As measured, B12C3 (boron carbide type, R-3m, hexagonal axes, 45 atoms per cell) is found to have a unit cell volume of 328.9 Å³.
As measured, CaAlSiO4F (C2/c, Z = 4, diffraction) is found to have a unit cell volume of 344.1 Å³.